We ran optB88-vdW on In4PBi2Sb (P-4m2) and found that its mean atomic volume is 35 Å3/atom.
We ran r²SCAN+U+rVV10 on Sn3VO5 (P21/c) and found that its mean atomic volume is 14 Å3/atom.
We ran PET-MAD-S 1.6 (machine-learned potential) on CdSn2As2 (R-3m) and found that its mean atomic volume is 25 Å3/atom.
We ran r²SCAN on RhN (Fm-3m) and found that its mean atomic volume is 10 Å3/atom.
We ran r²SCAN on CsNaMgPb (Ama2) (uniaxial strain ε = -0.75% along [001]) and found that its mean atomic volume is 42 Å3/atom.
We ran r²SCAN on MgNbOsGa (F-43m) and found that its mean atomic volume is 15 Å3/atom.
We ran r²SCAN+rVV10 on Cs2Hg2UTe4 (P2/m) and found that its mean atomic volume is 39 Å3/atom.
When Ga5AlP4As2 (P3m1) (+2% uniaxial strain along [11-20]) is calculated with r²SCAN, the mean atomic volume is 22 Å3/atom.
Experimentally, AgInS2 (I-42d) has a volume of 24.16 Å³/atom (diffraction). When chalcopyrite AgInS2 (I-42d) is calculated with PBEsol, the mean atomic volume is 24 Å3/atom.
When (H3O)Ag(HSO4)2 (P21/c) is calculated with r²SCAN+rVV10, the mean atomic volume is 10 Å3/atom.
When CuPdSn6 (R-3) is calculated with SevenNet-l3i5 (machine-learned potential), the mean atomic volume is 25 Å3/atom.
When Sc3Al (I4/mmm) is calculated with HSE06, the mean atomic volume is 22 Å3/atom.
When MoRuRhSi (I4/mmm) is calculated with r²SCAN, the mean atomic volume is 13 Å3/atom.
We ran SevenNet-0+D3(BJ) (machine-learned potential) on ScSb2Se2S2Br (C2/m) (uniaxial strain ε = -1% along [010]) and found that its mean atomic volume is 24 Å3/atom.
When HgZnSSe (R3m) (-1.5% biaxial strain in the (0001) plane) is calculated with PBEsol, the mean atomic volume is 23 Å3/atom.
When YZnGa (P-6m2) is calculated with PBEsol, the mean atomic volume is 19 Å3/atom.
We ran r²SCAN+rVV10 on RhZrSbSe5 (Pnma) and found that its mean atomic volume is 25 Å3/atom.
We ran SevenNet-l3i5 (machine-learned potential) on Ca2GeS3 (C2/c) and found that its mean atomic volume is 23 Å3/atom.
We ran r²SCAN+U on Ce3TaO6Br3 (P63/m) and found that its mean atomic volume is 17 Å3/atom.
We ran r²SCAN on SrLa3Al8 (R3m) and found that its mean atomic volume is 23 Å3/atom.
When NaLiB2C2 (Pmm2) is calculated with AM05, the mean atomic volume is 9 Å3/atom.
We ran rigid-ion Morse (force field) on ZrSn3O8 (Immm) and found that its mean atomic volume is 12 Å3/atom.
When ordered Ge0.25Si0.75 (P-4m2) (-1.5% (001) biaxial strain) is calculated with rSCAN, the mean atomic volume is 20 Å3/atom.
We ran r²SCAN on SrRh2Ga2 (I4/mmm) and found that its mean atomic volume is 19 Å3/atom.
We ran HISS on Mg2Pb2SSe3 (P3m1) and found that its mean atomic volume is 31 Å3/atom.
We ran SG4 on Sr2Ir3Au (R-3m) and found that its mean atomic volume is 19 Å3/atom.
When RhPb2 (I4/mcm) is measured, the volume is 21.64 Å³/atom (diffraction). When RhPb2 (I4/mcm) is calculated with r²SCAN, the mean atomic volume is 22 Å3/atom.
When Ra2PdO3 (Immm) is calculated with r²SCAN+rVV10, the mean atomic volume is 19 Å3/atom.
When PbLa3TbSi3O13 (P63) is calculated with r²SCAN, the mean atomic volume is 14 Å3/atom.
When Cs2AgBr7 (I4/mmm) is calculated with r²SCAN+rVV10, the mean atomic volume is 34 Å3/atom.
When PbSnV2O8 (C2/m) is calculated with r²SCAN, the mean atomic volume is 15 Å3/atom.
We ran PBEsol on Ag2AuZn3 (R-3m) and found that its mean atomic volume is 16 Å3/atom.